Computed values

According to r2SCAN+D3(BJ)-ATM, 2H-copper aluminum oxide in P6₃/mmc, hexagonal (-3.6% biaxial strain in (112̄0), no Poisson relaxation) has a lowest ω_opt(Γ) (< 0 if imaginary) of 42.14 cm-1, a mean high-frequency relative permittivity of 5.409 and a mean long-wavelength refractive index of 2.326. Experimentally, unstrained CuAlO2 (R-3m) has an electronic permittivity of 3.6 (single crystal, along c, refractive index from interference fringes).
According to r²SCAN, ordered ZnS₀.₅Te₀.₅ in P3m1, trigonal ((112̄0)-plane biaxial strain: -2.4%) has a lowest ω_opt(Γ) (< 0 if imaginary) of 28.54 cm-1.